Simulation summary

Within r2SCAN, for the best-conducting or the mean polarisation, Li5Mg3Pd5Ge5 (R3m, #160) is found to have a lowest plasmon resonance energy (max-conductivity or avg. polarization) of 2.76 eV.
Tl2PdBr3F (Amm2) was studied in r2SCAN+rVV10, where its net magnetization equals 0.0 μ_B/atom.
Within r2SCAN+rVV10, LiEu2GaSn2 (P3m1, #156) is found to have a shear modulus G of 30 GPa and a Young's modulus of elasticity of 73 GPa.
ordered Ga0.4Al0.6P0.4As0.6 (Cm, #8) was studied in GGA-PBEsol, where its hole effective mass (harmonic mean over directions) equals 0.253 mₑ.
ThP (Fm-3m) was studied in r²SCAN, where its density equals 8.64 g/cc, its formation energy with respect to competing phases equals -310 meV atom⁻¹, its atomisation energy per atom equals 6.40 eV per atom and its density of states at the Fermi energy equals 0.60 per eV per atom. When it is measured, the density is 8.81 g/cm³ (NaCl type, 298 K, P-deficient) and the cohesive energy is 1270 kJ/mol (heats of formation).
Within r²SCAN, LiV5O8 (Pmna, #53) is found to have a largest atomic magnetic moment of 1.50 μB, a saturation magnetisation μ_0M_s of 0.00 T and a FM stabilisation energy against the most favourable competing order of -31 meV per magnetic atom.
fluorite-type LaH2 (Fm-3m, #225) was studied in WC, where its atomic volume equals 15 A^3/atom. Experiment gives it a volume of 15.00 Å³/atom (diffraction).
TaFeB (P-62m, #189) was studied in GGA-PBE, where its bulk modulus K equals 270 GPa.
An atomically thin sheet of ZrSSe (under an in-plane biaxial strain of -0.8%) was studied in WC, where its hole effective mass (harmonic mean over directions) equals 0.188 mₑ, its E(ε) − E(0) equals 1.749 meV atom⁻¹ and its average in-plane stress (tensile positive) equals -0.735 N/m.
Within HSE, CuScTe2 (Fd-3m, #227) is found to have an atomic volume of 28 A^3/atom.
brannerite-type MgV2O6 was studied in r2SCAN+rVV10, where its density equals 3.76 g/cc, its formation energy with respect to competing phases equals -11 meV atom⁻¹ and its atomisation energy per atom equals 5.90 eV per atom.
Within MACE-MPA-0 (machine-learned potential), RuCoNi2Si8 (R-3m) is found to have a minimum optical phonon frequency ω_min at the Γ point (imaginary modes negative) of 65.57 cm⁻¹.
Within r²SCAN, Sr2AgZn3 (Imm2, #44) is found to have a calculated energy band gap of 0.0 eV.
Within r2SCAN linear response, Monte Carlo, SrNi2F6 (Fm-3m, #225) is found to have a T_N (linear response) of 334 K.
Within rigid-ion Morse (force field), ordered Mg0.75Zn0.25O (Pm-3m, #221) (under biaxial strain of -1% in the (001) plane) is found to have an atomic volume of 9 A^3/atom.
Within r²SCAN, ScSbO4 (Cmmm, #65) is found to have a heat of formation of -2.6 eV per atom.
RbLiWO4 (I-4, #82) was studied in r²SCAN, where its EST (electron) equals 0.96 eV, its depth of the electron polaron state below the conduction band minimum equals 2.45 eV and its depth of the small electron polaron state localised on tungsten equals 2.45 eV.
Within r²SCAN, CaYAlO4 (Aem2, #39) is found to have a density of 4.65 g/cc, a formation energy with respect to competing phases of 14 meV atom⁻¹ and an atomisation energy per atom of 6.53 eV per atom.
Within r²SCAN, LiBH4 (Cc) is found to have an atomic volume of 8 A^3/atom.
KLi2LaCl6 (P312, #149) was studied in r2SCAN+rVV10, where its density equals 2.57 g/cc and its atomisation energy per atom equals 4.02 eV per atom.
Within optB86b-vdW, MgPdS2Cl2 (P-3m1, #164) is found to have a heat of formation of -1.2 eV per atom.
Within HSE, Y2Ti2O5S2 (I4/mmm, #139) is found to have a net magnetization of 0.0 μ_B/atom.
Within r²SCAN, Cu3Au-type ZrIr3 is found to have an electron-phonon coupling strength λ of 0.320 and an electronic MFP λe (T = 300 K) of 11.19 nm.
Sr2CuFeO5 (P4/mmm, #123) was studied in r2SCAN+U, where its net magnetization equals 0.0 μ_B/atom.